Q: What does DFT (r2SCAN) give for MgCd(NO2)4·2H2O [C2/c]?
A: The volume is 11.8 Å^3/atom.
In experiments on it, the volume is 11.95 Å³/atom (diffraction).

Task: estimate the OFR2 result for Pd₃S₃Se₂Te [Cm].
Answer: volume 19.0 Å^3/atom